According to DFT (r2SCAN), Ca$_{8}$Rh$_{3}$Ag$_{2}$ (space group Cmmm) has a plasma frequency of 2.12 eV, a rms Fermi velocity of 3.70 ×10⁵ m/s, a resistivity times mean free path of 42.9 ×10⁻¹⁶ Ω m², a lowest plasma frequency of 1.97 eV, a highest plasma frequency of 2.32 eV and a resistivity times mean free path along best axis of 36.9 ×10⁻¹⁶ Ω m². At the G0W0 with spin-orbit coupling level, Zn2SnGeP4 (space group I-4) shows a theoretical band gap of 1.91 eV. According to DFT (r2SCAN), Rh2Se3 (space group R-3c) has a resistivity times mean free path along worst axis of 584 ×10⁻¹⁶ Ω m². At the r2SCAN+U level, Li$_{5}$Co$_{3}$O$_{8}$ (space group P1) shows a mean Bader charge (Li) of 0.90 e, a mean Bader charge (Co) of 1.60 e and a mean Bader charge (O) of -1.16 e. According to DFT (LDA), HgIn$_{4}$P$_{4}$Te (space group R3m) (remark: doubtful: it includes the strain energy of another functional's geometry) has an energy of formation of -0.17 eV/atom. According to DFT (r2SCAN), ScNbSi$_{2}$ (space group P2/c) has an energy of formation of -0.74 eV/atom. At the DFT (PBEsol) level, D019 Fe3Ga (space group P63/mmc) (-2% biaxial strain in the (0001) plane) shows a density of states within about 0.2 eV of the Fermi level of 0.834 states/eV per atom, a spin polarisation near the Fermi level of 16.64 %, a largest spin moment on one atom of 2.073 μB, an energy relative to the unstrained cell of 12.35 meV/atom and a mean in-plane stress, positive in tension of -8.252 GPa. Experimentally, unstrained Fe3Ga (Fm-3m) has an ordered moment of 2.5 μB (for Fe). According to r2SCAN+DMFT at 600 K with a fixed double counting, paramagnetic, ScMnC$_{2}$ (space group P6$_{3}$/mmc) (double counting: fixed, bands: r2scan, kelvin: 600) has a paramagnet's gap by DMFT of 0.0 eV and a largest instantaneous local moment along one axis by DMFT of 2.28 μB. At the hybrid DFT (HSE06) level, ZrNbSi$_{2}$Bi$_{2}$ (space group P4mm) (remark: doubtful) shows a density of states within about 0.2 eV of the Fermi level of 0.232 states/eV per atom. At the DFT (r2SCAN) level, NaAuIn$_{2}$ (space group Cmcm) shows an interband ε2 (3 eV) of 12 and an interband ε2 (5 eV) of 3.1. At the DFT (r2SCAN) level, GaRhF6 (space group R-3) shows an elastic constant (C15) of -10.3 GPa. At the DFT (PBEsol) level, ZrNi$_{2}$Cd$_{3}$ (space group P6/mmm) shows a density of states within about 0.2 eV of the Fermi level of 0.806 states/eV per atom. According to diffusion Monte Carlo on cohesion (with LDA's fixed nodes, against r2SCAN), silica (SiO$_{2}$) (space group C2/m) has a correction by diffusion Monte Carlo to the cohesive energy of 0.01 eV per atom. According to HSE06 + spin-orbit coupling, the InAsSb (31.25% Sb)–InGaSb (56.25% In) heterointerface, pseudomorphic on InAs$_{0.6875}$Sb$_{0.3125}$(001) has an electron barrier from the first layer into the second of 0.619 eV, a hole barrier from the first layer into the second of -0.404 eV and a theoretical second layer's gap of 0.220 eV. At the DFT (r2SCAN) level, VW$_{2}$ (space group Fmmm) shows an elastic constant (C11) of 457 GPa, an elastic constant (C12) of 199 GPa, an elastic constant (C13) of 183 GPa, an elastic constant (C22) of 411 GPa, an elastic constant (C23) of 217 GPa and an elastic constant (C33) of 422 GPa. According to DFT (r2SCAN), CuGa$_{2}$S$_{4}$ (space group P-42m) has a field gradient Vzz (Cu) of 1.85 ×10²¹ V/m², a field gradient's asymmetry (Cu) of 0.00, a quadrupole coupling size (Cu) of 9.84 MHz, a highest NQR line (Cu) of 4.92 MHz, a field gradient Vzz (Ga) of -0.24 ×10²¹ V/m² and a field gradient's asymmetry (Ga) of 0.84. At the MACE-MPA-0 (machine-learned potential) level, CsRbLi$_{2}$I$_{4}$ (space group Imm2) (under biaxial strain of -2% in the (100) plane) shows a volume of 41.8 Å³/atom. At the HSE06 + spin-orbit coupling level, Ag2CdSiSe3S (space group Cm) shows a undoped Seebeck coefficient with scattering by density of states (900 K) of -839 μV/K. According to SCAN, Al$_{4}$PBiSb$_{2}$ (space group I-42m) has a mean electron mass of 0.28 m_e. At the HISS level, a ZrNiSi$_{2}$(001) slab (space group Cmcm) (9.6-Å-thick slab) (remark: doubtful: it includes the strain energy of another functional's geometry) shows a surface energy of 1.72 J/m2. At the DFT (r2SCAN) level, Ti3V3MoNi (space group R-3) shows a volume of 14.4 Å³/atom. According to r2SCAN + spin-orbit coupling, electrons in the conduction band of vanadium pentoxide (V$_{2}$O$_{5}$) (space group C2/m) has a highest power factor over relaxation time (300 K) of 8.9 ×10¹⁰ W/(m K² s), a highest power factor over relaxation time (600 K) of 16 ×10¹⁰ W/(m K² s) and a highest power factor over relaxation time (900 K) of 19 ×10¹⁰ W/(m K² s). At the DFT (r2SCAN) level, indium tantalate (InTaO$_{4}$) (space group Pnc2) (remark: signs depend on the cell's orientation) shows a second-harmonic coefficient (d33) of -2.33 pm/V, a second-harmonic coefficient (d32) of -1.84 pm/V and a second-harmonic coefficient (d31) of -1.61 pm/V. At the r2SCAN+rVV10 level, Ag2CdSnSe4 (space group I-42m) shows an elastic constant (C11) of 60.4 GPa, an elastic constant (C12) of 48.9 GPa, an elastic constant (C13) of 48.0 GPa, an elastic constant (C33) of 65.2 GPa, an elastic constant (C44) of 14.5 GPa and an elastic constant (C66) of 19.4 GPa. According to DFT (r2SCAN), Fe$_{7}$PtN$_{2}$ (space group Fm-3m) has a volume of 11.2 Å³/atom. At the r2SCAN+rVV10 with HSE06 band edges level, the GaAs (100)/tetragonal BaTiO$_{3}$ (100) interface, coincidence cell 2 shows a valence offset (film less substrate) of 2.74 eV and a conduction offset (film less substrate) of 0.761 eV. At the DFT (r2SCAN) level, the (010) surface of CoAlO3 (space group Pna21) (no spin) shows a surface energy of 2.36 J/m2. According to DFT (PBEsol), VCuAs (space group P4/nmm) has an energy of formation of -0.26 eV/atom. At the DFT (r2SCAN) level, the (02-21) surface of Ni2Be2P (space group P-3m1) (no spin) shows a work function of 4.99 eV. At the PET-OMat-S (machine-learned potential) level, Ga$_{3}$BP$_{3}$As (space group Amm2) shows an elastic Debye temperature of 440.1 K. At the r2SCAN+rVV10 level, Ba$_{2}$GeSbTe$_{5}$ (space group Cmc2$_{1}$) shows a states at the Fermi level of 0.083 per eV per atom. At the r2SCAN+D3(BJ) level, W2S3Se (space group R3m) (R3m order with 5% unlike pairs) shows an energy of formation of -0.89 eV/atom.